Calculated properties

Compound & Space group & System & Theory & Remark & Result \\
\hline
luzonite-type In0.75Ga0.25As & P-43m & Ga_In center, in the growth regime where the defect forms most readily & r2SCAN+rVV10 with HSE06 band edges & - & formation energy (charge 0, Fermi level at VBM) 0.07 eV \\
KCdAu3(CN)6 & P312 & - & r2SCAN & - & rms displacement of K along c at 298 K 0.188 Å; K RMS displacement ⊥ c at 298 K 0.189 Å; rms displacement of Cd along c at 298 K 0.108 Å; Cd RMS displacement ⊥ c at 298 K 0.165 Å; rms displacement of Au along c at 298 K 0.136 Å; Au RMS displacement ⊥ c at 298 K 0.194 Å \\
SrCaSi & Pnma & - & r2SCAN & - & K/μ 1.49; longitudinal elastic wave velocity (vl) 4.98 km s⁻¹; transverse elastic wave velocity vt 2.96 km s⁻¹; Debye-averaged speed of sound 3.28 km s⁻¹; Debye temperature 313 K; κ_min 0.62 W m-1 K-1 \\
Sc4CoAl & F-43m & - & r2SCAN & - & avg. spin mag. moment per Co (own + induced) 0.31 Bohr magnetons \\
stannite CZGS & - & 2p core orbital of sulfur, reference: 2H-TaS2, in space group 194 & r2SCAN & - & binding energy EB (E_VBM = 0) 162.41 eV; chemical shift of the core level 1.60 eV; initial-state contribution to the binding energy shift 1.10 eV; final-state contribution to the core-level shift 0.49 eV \\
Co3Ni13 & Amm2 & - & r2SCAN & - & formation energy 0.03 eV atom⁻¹ \\
double perovskite Sr2YSbO6 & - & N_O center, Wyckoff position 4e (0.27, 0.7, 0.04), at the chemical potential limit most favorable to the defect & r2SCAN with HSE06 band edges & - & energy of defect formation with the Fermi level at the gap centre 2.74 eV \\
CaPbF6 (calcium hexafluoroplumbate) & Fm-3m & under an applied pressure of 4 GPa & HSE06+BSE & - & electron–hole binding energy of the lowest direct excitonic state 3.060 eV; spectral position of the lowest-energy bright exciton 3.952 eV; real part of the complex refractive index at 589 nm with excitonic effects 1.522 \\
NaPb2AlF8 & P-1 & - & r2SCAN & - & convex hull distance ΔE_hull 64 meV atom⁻¹; cohesive energy per atom 4.48 eV atom⁻¹; ρ 5.53 g/cc; formation enthalpy with spin-orbit coupling -2.970 eV atom⁻¹ \\
ZnGa2TeSe3 & P1 & holes & HSE06 + spin-orbit coupling & - & Seebeck coefficient at 300 K and a carrier concentration of 1e+18 cm⁻³ 425 μV/K; Seebeck coefficient at 300 K and a carrier concentration of 1e+19 cm⁻³ 238 μV/K; Seebeck coefficient at 300 K and a carrier concentration of 1e+20 cm⁻³ 100 μV/K; Seebeck coefficient at 300 K and a carrier concentration of 1e+21 cm⁻³ 48 μV/K \\
K5Te3 & I4/m & - & r2SCAN + spin-orbit coupling & The undoped crystal's own electrons and holes change the coefficient by 10 μV/K or more up to 10¹⁹ per cm³ at 300 K, up to 10²¹ at 600 K and up to 10²¹ at 900 K, and the second set's often at heavier doping and lower temperature too. Those values, of which some even have their sign reversed, hang on the gap, and on giving electrons and holes the same relaxation time. r2SCAN usually makes a gap too narrow. HSE06 gives these bands a gap of 0.75 eV; The holes are so heavy that they may hop rather than move in bands, which the calculation assumes & carrier concentration n = p in the undoped material at 300 K 5e+17 cm^-3; carrier concentration n = p in the undoped material at 600 K 2.1e+19 cm^-3; carrier concentration n = p in the undoped material at 900 K 7.7e+19 cm^-3 \\
TiTa3Ru4 & Pmmm & - & r2SCAN & - & wavelength at the reflectance minimum 700 nm; dip reflectivity R_dip 46 % \\
CaP4 & P2_1/c & - & PET-OMAD-S+D3(BJ) (machine-learned potential) & - & isotropic shear modulus μ (Hill approximation) 21.75 GPa; Hill Young's modulus EH 57.44 GPa; isotropic Poisson ratio (VRH) 0.320; longitudinal sound velocity vl (polycrystalline) 5.701 km s⁻¹; polycrystalline shear wave velocity 2.931 km s⁻¹; Debye characteristic temperature from elastic data 351.4 K \\
Rb3CeNd2Se6 & C2/m & - & r2SCAN+rVV10 & 4f levels left out & computed min. direct gap 0.87 eV \\
zinc-blende Si0.5Ge0.5 & - & nearest-neighbor V_Ge–Sb_Si pair, ordered alloy phase & HSE06 & Sb_Si–v_Ge(0) can rearrange into a lower defect; Sb_Si–v_Ge can rearrange into a lower defect; v_Ge(-1) can rearrange into a lower defect & association energy (energy released on pairing) for (Sb_Si-V_Ge)^0 formed from Sb_Si^1+ + V_Ge^1- 1.39 eV \\
Sc2CuSn6 & Cmmm & - & r2SCAN & - & unscreened intraband plasma energy 4.37 eV; lowest unscreened intraband plasma energy over electric-field directions 3.14 eV; lowest plasmon energy ħω_pl 14.09 eV; localised surface plasmon Q factor (−ε1/ε2) for 633 nm light 0.31; fraction of incident sunlight absorbed by an opaque specimen 31 %; visible light transmittance of a 10 nm film 14 % \\
AlAsSe4 & C2/c & - & HSE06 & - & computed min. direct gap 1.69 eV; computed energy gap including spin-orbit interaction 1.63 eV \\
MgP4 & P21/c & C on P's site, site 4e at 0.25 0.21 0.75, in the growth that favours it most & r2SCAN with HSE06 band edges & - & formation energy (charge 0, Fermi level at VBM) 2.66 eV; formation energy (charge -1, Fermi level at VBM) 2.70 eV \\
TaNb3B3C & Cm & - & SCAN & - & DOS near EF (about ±0.4 eV) 0.307 states/eV per atom \\
interface between HfGe2 and 6H-SiC(0001) & - & - & r2SCAN & - & specific interfacial energy 1.50 J m-2 \\
MgHf4InC2 & P-6m2 & - & r2SCAN & - & In quadrupolar coupling magnitude 489 MHz; position of the highest-frequency peak in the indium NQR spectrum 81.5 MHz; C-site Vzz 0.24 ×10²¹ V/m²; η of the EFG at C 0.00 \\
CuPt-ordered Ga0.5Al0.5As & - & n-type carriers & r2SCAN + spin-orbit coupling & - & max. power factor/τ (Seebeck magnitude ≥ 100 μV/K, T = 300 K) 1.2 ×10¹⁰ W/(m K² s); max. power factor/τ (Seebeck magnitude ≥ 100 μV/K, T = 600 K) 40 ×10¹⁰ W/(m K² s) \\
FeRh2Cu & P4/mmm & - & r2SCAN & - & Cu quadrupolar coupling magnitude 9.14 MHz; position of the highest-frequency peak in the copper NQR spectrum 4.57 MHz \\
La2CoCuC & P4/mmm & - & r2SCAN & - & interband imaginary permittivity ε″ at 0.5 eV 70; interband imaginary permittivity ε″ at 0.75 eV 26; interband imaginary permittivity ε″ at 1 eV 23; interband imaginary permittivity ε″ at 1.25 eV 24; interband imaginary permittivity ε″ at 1.5 eV 23; interband imaginary permittivity ε″ at 2 eV 18 \\
BaAg3F6 & Cmmm & - & r2SCAN & - & Ba-site Vzz 3.53 ×10²¹ V/m²; η of the EFG at Ba 0.12; Ba quadrupolar coupling magnitude 20.1 MHz; position of the highest-frequency peak in the barium NQR spectrum 10.1 MHz \\
ZnZrF6 & R-3 & - & a hybrid's calculation of manganese's light (HSE06 ΔSCF on r2SCAN+U's structure, scaled to measurement) & - & Eem(Mn²⁺) 2.19 eV \\
Fm-3m Au(111) on P42/mnm ZnF2(100), fit 2 & - & - & r2SCAN+rVV10 with HSE06 band edges & this method failed a lab check: a barrier's change between two metals on one substrate & n-type Schottky barrier height 1.22 eV; p-type Schottky barrier height 4.93 eV \\
Tl2ZrI2Br4 & C2/m & - & r2SCAN+rVV10 & - & Br quadrupolar coupling magnitude 63.5 MHz; position of the highest-frequency peak in the bromine NQR spectrum 32.2 MHz \\
NaBiZr2O6 & R3 & - & PBEsol & - & lowest zone-center optical phonon frequency (negative if imaginary) 113.8 1/cm; average high-frequency dielectric constant 5.270; n∞ (orientational average) 2.296; birefringence (ne − no) -0.103 \\
C6H8N2 & P2_1/c & - & HSE06+D3 & - & electron effective mass 2.00 mₑ \\
Ga2SiF6 & Pnnm & - & r2SCAN & without LO-TO splitting & highest phonon wavenumber at q = 0 (without LO–TO splitting) 739 1/cm \\
InMnGaF6 & P312 & ε_biax = -3% in the (0001) plane & PBEsol0 & without LO-TO splitting & highest phonon wavenumber at q = 0 (without LO–TO splitting) 529 1/cm \\